rubidium nickel chloride (Rb<sub>2</sub>NiCl<sub>5</sub>) (#107) | r2SCAN | elastic constant C33: 20.53 GPa | elastic constant C44: 8.81 GPa | largest spin moment on one atom: 0.853 μB | Poisson's ratio (Hill average): 0.287 | longitudinal speed of sound in a polycrystal: 2.885 km/s | transverse speed of sound in a polycrystal: 1.578 km/s
RhSeBr (P3m1) | r2SCAN+rVV10 | elastic constant C33: 30.30 GPa | elastic constant C44: 8.92 GPa | Poisson's ratio (Hill average): 0.281
Sr(NO<sub>3</sub>)<sub>2</sub> (strontium nitrate) (#205) | PBEsol | elastic constant C33: 46.0 GPa | elastic constant C44: 18.2 GPa | elastic constant C66: 18.2 GPa; vs experimental value: C44 14.6 GPa (single crystal, 293 K, ultrasonic)
A15 trichromium silicide | revTPSS | elastic constant C33: 536 GPa | elastic constant C44: 155 GPa | elastic constant C66: 155 GPa; vs experimental value: C44 128.7 GPa (single crystal, ultrasonic wave speeds)